crystal	symmetry	case	method	result	measured
cubic perovskite cesium cadmium bromide	Pm-3m	-	HSE06 hybrid DFT	computed bandgap 1.94 eV	CsCdBr3 (P63/mmc): optical gap 4.1 eV (experimental value quoted from earlier work)
VTaO4	Cmmm	collinear AFM, moments changing sign from one (010) plane to the next	DFT (PBE)	volume 11.3 Å3/atom	-
Ga3Mn5Ca2	I4/mmm	-	r2SCAN meta-GGA	density 4.87 g/cm^3; E_coh 3.17 eV per atom; N(E_F) 0.446 per eV per atom	-
LuYBi2O6	R3	-	r2SCAN meta-GGA	density 8.29 g/cm^3; E_coh 5.54 eV per atom	-
La2Hg2O2Te3	I-4m2	-	HSE06 hybrid DFT	computed smallest direct gap 1.33 eV	-
rock-salt manganese(II) oxide	Fm-3m	-	r2SCAN+U+rVV10	magnetic moment per atom 0.00 μ_B/atom	-
Mg2CaSb2	P-3m1	(0001) plane strained biaxially by +0.5%	DFT (PBEsol)	length of lattice vector a 4.667 angstrom; length of lattice vector c 7.435 angstrom; density 3.934 g/cm^3; average nearest-neighbor distance ⟨d_NN⟩ 2.930 angstrom; min. Mg–1NN distance 2.853 angstrom; longest Mg bond length in the first coordination shell 2.910 angstrom	unstrained Mg2CaSb2 (Al2CaSi2 type, P-3m1): density 3.95 g/cm³ (direct density measurement); unstrained Mg2CaSb2 (CaAl2Si2 type, trigonal, P-3m1): a = 4.66, c = 7.58 Å (literature diffraction)
Sb2O2(CO3)	Cc	-	r2SCAN+rVV10	ΔH_f -1.38 eV per atom	-